Computed values

r²SCAN predicts that In3Si23 [Pm-3n] (at 300 K) has a frequency below which heat is carried (50%) of 208 cm-1 and a frequency below which heat is carried (90%) of 257 cm-1.
r²SCAN predicts that Yb3Zn11 [Immm] has an interband ε2 (3 eV) of 12 and an interband ε2 (5 eV) of 5.3.
r²SCAN predicts that RhPd2Au [R-3m] has a magnetisation of 0.38 T and a spin polarisation at Fermi level of -57 %.
r²SCAN gives Cs2NaNbF6 [Fm-3m] a mean Bader basin volume (Cs) of 31.5 Å³, a mean Bader basin volume (Na) of 8.3 Å³, a mean Bader basin volume (Nb) of 12.5 Å³ and a mean Bader basin volume (F) of 15.2 Å³.
r²SCAN gives Sr2ZnS3 [Pnma] (at 300 K) a median free path (heat carriers) of 20 nm, a median speed (heat carriers) of 2.4 km/s and a median lifetime (heat carriers) of 7.4 ps.
HSE gives HfZrTi2As2 [I4mm] (at 10 GPa) a volume of 16.4 Å³ per atom.
GGA-PBEsol predicts that Ba4AsCl5 [Immm] has a bulk modulus of 28 GPa.
r²SCAN gives Hf6GaN [R-3] a density of states within about 0.2 eV of the Fermi level of 0.686 states/eV per atom.
r²SCAN gives Hf4GeSiC2 [P-6m2] a states at the Fermi level per eV per atom of its element (Hf 5d) of 0.51, a states at the Fermi level per eV per atom of its element (Ge 4s) of 0.012, a states at the Fermi level per eV per atom of its element (Ge 4p) of 0.23, a states at the Fermi level per eV per atom of its element (Si 3p) of 0.23 and a states at the Fermi level per eV per atom of its element (C 2p) of 0.051.
r²SCAN predicts that NiB4 [R-3m] (remark: metallic, and in good metals electrons carry most of the heat) has a bulk over shear modulus of 1.50, a longitudinal sound speed of 10.2 km/s, a transverse sound speed of 6.08 km/s, a mean sound speed of 6.73 km/s, a Debye temperature of 1034 K and a minimum lattice thermal conductivity of 3.3 W/(m K).
r²SCAN gives Ag2AuZn3 [Fmmm] a reflectance (450 nm) of 67 %, a reflectance (550 nm) of 74 %, a reflectance (633 nm) of 80 % and a reflectance (650 nm) of 81 %.
GGA-PBEsol predicts that Sr2ZrFeO6 [Fm-3m] (remark: doubtful) has a volume of 12.0 Å³ per atom.
r²SCAN predicts that RhPtCu2 [C2/m] has a mean Bader charge (Rh) of -0.09 e, a mean Bader charge (Pt) of -0.45 e and a mean Bader charge (Cu) of 0.27 e.
r²SCAN+rVV10 with HSE06 band edges predicts that a vacancy on the Cs sublattice in CsCdAsSe3 [P2_1/c] (remark: further charges may be stable) has a zero phonon line (electron capture at charge 0) of 2.28 eV, a relaxation energy (electron capture at charge 0) of 0.36 eV, a mean phonon energy (electron capture at charge 0) of 19 meV, a lower bound on the Huang Rhys factor (electron capture at charge 0) of 18.3, a classical barrier to nonradiative capture (electron capture at charge 0) of 2.58 eV and an emission peak if radiative (electron capture at charge 0) of 1.92 eV.
BEEF-vdW predicts that fcc calcium metal [Fm-3m] has a bulk modulus of 16 GPa. In the lab, it shows a bulk modulus of 18.26 GPa.
GW (G₀W₀@r²SCAN) predicts that RbHoS2 [R-3m] (remark: 4f levels left out) has a calculated least direct gap of 4.79 eV, a quasiparticle weight at valence top of 0.78 and a quasiparticle weight at conduction bottom of 0.82.
r²SCAN with spin–orbit coupling predicts that NaMn2InCl6 [C2/c] has a magnetic anisotropy constant of 0.0040 MJ/m³ and a magnetic anisotropy energy of 0.0033 meV per magnetic atom.
r²SCAN gives Hf4As8O27 [P1] an energy of formation of -2.05 eV per atom.
r²SCAN predicts that Sr2NiGe2 [C2/m] has a volume of 24.2 Å³ per atom.
GGA-PBEsol gives wurtzite indium monoarsenide (+2% uniaxial strain along [11-20], other dimensions held) a lowest optical phonon at the zone centre (negative if imaginary) of 39.21 cm⁻¹.
r²SCAN gives Sc2CuGe2 [P4/mbm] an interband ε2 (0.5 eV) of 24, an interband ε2 (0.75 eV) of 34, an interband ε2 (1 eV) of 24, an interband ε2 (1.25 eV) of 21, an interband ε2 (1.5 eV) of 19 and an interband ε2 (2 eV) of 16.
DFT-LDA gives a neutral vacancy on the Ag sublattice (6-fold site) in Ag5Pb2O6 [P-31m] (26-atom cell) a density of states within about 0.4 eV of the Fermi level of 0.086 states/eV per atom.
DD-r²SCANH with spin-orbit coupling predicts that Zn(OH)2·H2O [P31c] has a calculated band gap of 8.43 eV.
r²SCAN with spin–orbit coupling predicts that Ge4SeS3 [P-1] (remark: The undoped crystal's own electrons and holes change the coefficient by 10 μV/K or more up to 10¹⁸ per cm³ at 900 K, and the second set's often at heavier doping and lower temperature too. Those values hang on the gap, and on giving electrons and holes the same relaxation time. r2SCAN usually makes a gap too narrow. HSE06 gives these bands a gap of 1.60 eV) has a undoped Seebeck coefficient (600 K) of -561 μV/K and a undoped Seebeck coefficient (900 K) of -379 μV/K.
HSE06+D3 predicts that γ-bismuth tungsten oxide has an energy of formation of -1.67 eV per atom. In the lab, Bi2WO6 (Pca21) shows a formation enthalpy of -1441 kJ/mol, or -1.659 eV/atom (oxide-melt solution calorimetry).
r²SCAN+rVV10 gives C6H16Cl2N2 [P21/c] a mean on site force constant (C) of 811 N/m, a mean on site force constant (H) of 230 N/m, a mean on site force constant (N) of 924 N/m and a mean on site force constant (Cl) of 38 N/m.
HSE predicts that Ba2FeScO5 [Cmc21] has a sizes of the largest moments within atomic spheres (Fe) of 3.70 μB and a sizes of the largest moments within atomic spheres (O) of 0.23 μB.
r²SCAN gives ScCu4P2 [R-3m] an interband ε2 (0.5 eV) of 0.69, an interband ε2 (0.75 eV) of 2.3, an interband ε2 (1 eV) of 10, an interband ε2 (1.25 eV) of 26, an interband ε2 (1.5 eV) of 27 and an interband ε2 (2 eV) of 20.
r²SCAN+rVV10 shifted to the HSE06 gap predicts that niobium(IV) fluoride [I4/mmm] has a calculated onset above band gap of 0.99 eV, an onset of direct absorption at 10 per μm of 3.69 eV, a direct absorption at 589 nm of 0.00 per μm and an efficiency of an ideal solar cell 0.5 μm thick by direct absorption of 4.0 %.
r²SCAN gives a (001)-oriented CsSi(P2O7)F surface [P2_1] (top layer O, then Cs, from the bulk band edges) a surface electron affinity of 0.48 eV.
r²SCAN+rVV10 gives amorphous Si52Al30Y18 oxide (remark: a learned potential made the glass) a Cahill-Pohl minimum thermal conductivity at 300 K of 1.1 W/(m K), a Cahill-Pohl minimum thermal conductivity at high temperature of 1.3 W/(m K), a longitudinal speed of sound of 6.23 km/s and a transverse speed of sound of 3.46 km/s.
HSE gives a native O interstitial in fergusonite terbium orthotantalate (remark: 4f levels left out) a transition level above valence band (+2/0) of 0.82 eV, a transition level below conduction band (+2/0) of 4.88 eV, a transition level above valence band (0/-2) of 2.83 eV and a transition level below conduction band (0/-2) of 2.88 eV.